How well do first-principles methods describe rock-salt CrN?

Heat capacity at 300 K. Calculations give 36.4 J/(K mol CrN) with DFT-r2SCAN. In the lab it is 52.4 J/(mol K) (heat capacity), 47 J/(mol K) (heat capacity, 294 K, approximate), 10.98 cal/(mol K) (heat capacity, 293 K) and 52.3 J/(mol K) (heat capacity, 298 K).

Bulk modulus. Calculations give 291 GPa with HSE06+D3, 217 GPa with vdW-DF2, 274 GPa with r2SCAN+D3, 232 GPa with BEEF-vdW, 272 GPa with MS2, 270 GPa with OFR2, 268 GPa with DFT-r2SCAN, 282 GPa with SCAN, 276 GPa with r2SCANh, 278 GPa with DFT-PBEsol, 263 GPa with revPBE+D3, 251 GPa with DFT-PBE, 277 GPa with DFT-HSE06 and 278 GPa with PBE0. Experiment gives 257 GPa (powder, 300 K, synchrotron X-ray diffraction in a large-volume press).

Volume. Calculations give 9.2 Å³/atom with LAK, 8.88 Å³/atom with DFT-HSE06, 8.75 Å³/atom with optB88-vdW, 9.15 Å³/atom with BLYP, 8.12 Å³/atom with DFT (LDA), 8.8 Å³/atom with PET-OMat (a learned potential that was trained on PBE), at its own relaxed structure and not DFT's, 8.79 Å³/atom with r2SCAN+D3, 9.17 Å³/atom with PET-OMATPES (a learned potential that was trained on r2SCAN), at its own relaxed structure and not DFT's, 8.93 Å³/atom with BEEF-vdW, 8.36 Å³/atom with DFT-PBEsol, 8.69 Å³/atom with revTPSS, 8.88 Å³/atom with PBE0, 8.8 Å³/atom with r2SCAN+D4 and 8.75 Å³/atom with DFT-PBE. Measurements give 8.92 Å³/atom (diffraction).

Density. Calculations give 6.17 g/cm³ with DFT-r2SCAN, 6.17 g/cm³ with DFT-HSE06, 6.06 g/cm³ with r2SCAN+U and 6.21 g/cm³ with r2SCAN+rVV10. Experiment gives 6.1 g/cm³ (B1, X-ray density), 6.14 g/cm³ (cubic, theoretical density) and 6.12 g/cm³ (fcc).

Formation energy. Calculations give -0.862 eV/atom with DFT-r2SCAN, -0.596 eV/atom with revTPSS, -0.921 eV/atom with HSEsol, -0.435 eV/atom with BLYP, -0.479 eV/atom with DFT-PBE, -0.932 eV/atom with r2SCAN+rVV10, -0.909 eV/atom with HSE06+D3, -0.801 eV/atom with DFT-HSE06, -0.681 eV/atom with DFT (LDA), -0.75 eV/atom with B3LYP, -0.605 eV/atom with DFT-PBEsol, -0.802 eV/atom with PBE0, -0.455 eV/atom with BEEF-vdW and -0.44 eV/atom with AM05. In the lab it is -29.8 kcal/mol, or -0.646 eV/atom (formation enthalpy, 298 K), -28.3 kcal/mol, or -0.614 eV/atom (formation enthalpy, 298 K) and -125 kJ/mol, or -0.648 eV/atom (formation enthalpy, face centred cubic).

Cohesive energy. Calculations give 5.2 eV/atom with r2SCAN+rVV10, 4.83 eV/atom with RPA, on the r2SCAN structure, 4.83 eV/atom with the RPA on formation and cohesion (on r2SCAN's orbitals) and 5 eV/atom with DFT-r2SCAN. In the lab it is 5.14 eV per atom (NaCl type) and 5.15 eV per atom (rock-salt).